Calculated properties

At the DFT-HSE06 level, monoclinic Ca2Pd2In3 (C2/m, No. 12) (remark: doubtful: it includes the strain energy of another functional's geometry) shows a formation energy per atom of -0.74 eV/atom.
According to DFT-r2SCAN, TiV4MnRu2 (P4/mmm) has a theoretical density of 7.81 g/cm³, a formation energy with respect to competing phases of 37 meV atom⁻¹, a cohesive energy of the solid of 5.28 eV/atom and a DOS at the Fermi level of 0.47 per eV per atom.
At the r²SCAN and HSE06 level, monoclinic Cu3GeO2(PO4)2 (P21/m, No. 11) shows a position of the strongest infrared absorption band of 1040 cm^-1, an IR intensity of the most intense mode of 2325 km/mol, a total intensity of the IR-active modes of 11380 km/mol and a highest longitudinal-optic (LO) polar mode frequency of 1170 cm^-1.
According to DFT-r2SCAN, the (010) surface of orthorhombic Y2W3O12 (Pbcn) (ending in 2 O over 2 O, W and 2 W) has an E − E_VBM of occupied surface states of 2.45 eV and a mean in-plane tensile surface stress of 0.1 N/m.
At the r²SCAN+rVV10 level, rhombohedral CH6F6N3P (R-3m, No. 166) shows a number of electrons in occupied 2p states per N atom of 4.2, an occupied N 2p band center relative to the valence band maximum of -4.80 eV, a number of electrons in occupied 2p states per F atom of 5.6 and an occupied F 2p band center relative to the valence band maximum of -4.52 eV.
According to DFT-r2SCAN, tetragonal BaAuIn2Sn (I4mm, No. 107) has a single-crystal elastic constant C11 of 71.8 GPa, a single-crystal elastic constant C12 of 36.3 GPa, a single-crystal elastic constant C13 of 43.8 GPa, a single-crystal elastic constant C33 of 74.9 GPa, a single-crystal elastic constant C44 of 26.7 GPa and a single-crystal elastic constant C66 of 26.1 GPa.
According to r²SCAN+U, orthorhombic CsTlNiF6 (Imma, No. 74) has an electron effective mass mn* (density of states) of 0.85 m_0, an effective density of states in the conduction band at 300 K of 2e+19 cm⁻³, a spacing of the two lowest conduction bands in the spin channel of the CBM of 1.47 eV, a hole eff. mass of 5.6 m_0, a valence-band density-of-states effective mass of 14 m_0 and a valence band effective density of states Nv at 300 K of 1.2e+21 cm⁻³.
At the r²SCAN+U level, a (110) slab of monoclinic Mn5O8 (C2/m, No. 12) (terminated by O over O and Mn, from the bulk band edges) shows a surface electron affinity χ of 4.92 eV.
According to r²SCAN+rVV10, triclinic C10H26IKN2O6 (P-1, No. 2) has a single-crystal elastic constant C45 of -1.1 GPa, a single-crystal elastic constant C46 of -0.5 GPa and a single-crystal elastic constant C56 of 1.9 GPa.
According to PET-OMat-S (machine-learned potential), orthorhombic AuSnSb2 (Cmmm, No. 65) has a K0 of 54 GPa.
At the DFT-r2SCAN level, K2LaPuO4 (P2/m) shows a me* of 4.30 m_0.
At the r²SCAN+rVV10 level, a-Hf0.33La0.26Al0.24Y0.17O1.665 (remark: a learned potential made the glass) shows a mass per unit volume of 6.58 g/cm³.
According to DFT-r2SCAN, tetragonal YIrGa4Al (P4/mmm, No. 123) has an average QTAIM atomic volume of Y of 15.0 Å3, an average QTAIM atomic volume of Ir of 22.7 Å3, an average QTAIM atomic volume of Ga of 17.6 Å3 and an average QTAIM atomic volume of Al of 18.8 Å3.
At the DFT-r2SCAN level, rhombohedral CrSbSe2 (R-3m, No. 166) shows a largest spin magnetic moment in an atom-centered sphere of 2.85 μB.
At the DFT-r2SCAN level, Ca2IrZn3Ga4 (P-4m2) shows a number of electrons in occupied 5d states per Ir atom of 8.2, a centre of gravity of the occupied Ir 5d states with respect to the Fermi energy of -2.63 eV, a number of electrons in occupied 3d states per Zn atom of 9.9, a centre of gravity of the occupied Zn 3d states with respect to the Fermi energy of -7.73 eV, a number of electrons in occupied 4s states per Ga atom of 1.4 and a centre of gravity of the occupied Ga 4s states with respect to the Fermi energy of -6.66 eV.
According to r²SCAN+rVV10, orthorhombic Rb3TaPo2S2 (Fmm2, No. 42) has a number of electrons in occupied 4p states per Rb atom of 6.0, an occupied Rb 4p band center relative to the valence band maximum of -10.94 eV, a number of electrons in occupied 5d states per Ta atom of 3.6, a number of electrons in occupied 6p states per Po atom of 4.8, an occupied Po 6p band center relative to the valence band maximum of -1.13 eV and a number of electrons in occupied 3p states per S atom of 4.8.
According to DFT-r2SCAN, the 119Sn Mössbauer spectrum of Ba3YSn2O9 (P-3m1) has an isomer shift (IS) at the Sn site relative to CaSnO3 or SnO2 of 0.08 mm/s, an electric quadrupole splitting at the tin nucleus of -0.12 mm/s, a tin electric field gradient (Vzz) of 1.43 ×10²¹ V/m² and a tin electric field gradient (EFG) asymmetry parameter of 0.00.
At the r²SCAN with HSE06 band edges level, a B_Si center in monoclinic Ca5Si2O8(CO3) (P21/c, No. 14) (site 4e at 0.44 0.22 0.37) shows an unpaired electron count at charge +1 of 0.00, an unpaired electron count at charge 0 of 1 and an unpaired electron count at charge -1 of 0.00.
According to DFT-r2SCAN, CdZnTe2 (I-42d) has a formation energy per atom of -0.57 eV/atom.
According to DFT-r2SCAN, hexagonal ThCoGa (P-62m, No. 189) has a superconducting Tc (mu* = 0.10) of 1.4 K and a superconducting Tc (mu* = 0.16) of 0.36 K.
According to DFT-HSE06, a chemically disordered alloy of SrxCa1−xTa2O6 (x = 0.5) (Pnma, No. 62) has a theoretical electronic band gap of 5.01 eV.
At the r²SCAN and r²SCAN+rVV10 level, monoclinic Bi2In4S9 (P21/m, No. 11) shows an ε(0) of 29.9.
At the DFT-HSE06 level, a neutral V_Al center in orthorhombic Ti3Ir2NiInAl2 (Amm2, No. 38) (27-atom cell, from the pure elements) (remark: doubtful: it includes the strain energy of another functional's geometry) shows a defect formation enthalpy ΔHf of 3.67 eV.
At the DFT-r2SCAN level, orthorhombic TlNbV2O8 (Pnma, No. 62) shows an electron effective mass mn* (density of states) of 5.3 m_0, an effective density of states in the conduction band at 300 K of 3e+20 cm⁻³, an energy separation to the next conduction band of 0.00 eV, a hole eff. mass of 13 m_0, a valence-band density-of-states effective mass of 15 m_0 and a valence band effective density of states Nv at 300 K of 1.5e+21 cm⁻³.
At the r²SCAN shifted to the HSE06 gap level, monoclinic Cu3InTiSe4 (P21/m, No. 11) shows a theoretical absorption edge offset above Eg of 0.38 eV, an E_onset (direct absorption, α = 10/μm) of 2.43 eV, a direct contribution to the absorption coefficient at 589 nm of 0.00 per μm and a theoretical maximum power conversion efficiency of a 0.5 μm thick solar cell from direct absorption of 14.3 %.
At the DFT-r2SCAN level, orthorhombic LaCuGe2 (Cmcm, No. 63) shows an atomic volume of 20.1 A^3/atom.
At the DFT-HSE06 level, tetragonal InB3As2Sb2 (P-4m2, No. 115) shows a frequency of the lowest Γ-point optical mode (negative values denote imaginary frequencies) of 61.70 cm^-1.
At the DFT-r2SCAN level, tetragonal VW7 (P4/mmm, No. 123) shows a CIELAB lightness L* of 79, a CIELAB a* of 2, a b* of 3 and a CIELAB chroma C* of 3.
At the DFT-HSE06 level, monoclinic C3HF6KO4S2 (C2/c, No. 15) shows a theoretical electronic band gap of 6.58 eV.
According to DFT-PBEsol, tetragonal YZnCuSi2 (I-4m2, No. 119) has a formation energy per atom of -0.53 eV/atom.
According to DFT-r2SCAN, tetragonal LiPd6Bi (P4/mmm, No. 123) has an imaginary dielectric function ε2 (interband only) at 3 eV of 13 and an imaginary dielectric function ε2 (interband only) at 5 eV of 5.3.
At the r²SCAN+U level, orthorhombic perovskite sodium iron trifluoride shows a Néel point of 70 K, a T_MFA of 98 K, a Curie–Weiss temperature of -100 K, an energy width of the spin-wave spectrum of 13 meV and a fastest spin-wave speed of 4.5 km/s. Measurements on it find a Néel temperature of 90 K and a Curie-Weiss temperature of -124 K (from the magnetic susceptibility, on a powder).